Computed values

With HSE06, we obtain for Mg3Mn3Se2Te4 in P3m1 (remark: doubtful: it includes the strain energy of another functional's geometry) a formation enthalpy of -1.0 eV per atom. Calculations on SrHo2CuO5 in Pnma with r²SCAN yield a cell volume per atom of 13 Å^3/atom. Measurements on it find a volume of 13.27 Å³/atom (diffraction). Calculations on C16H16N4OS in P-1 with r2SCAN+rVV10 yield a magnitude of CQ(S) of 35.7 MHz and a highest S NQR frequency of 18.9 MHz. Calculations on Bi2GeSe5 in P2_1/c with r²SCAN yield a calculated energy gap of 1.0 eV.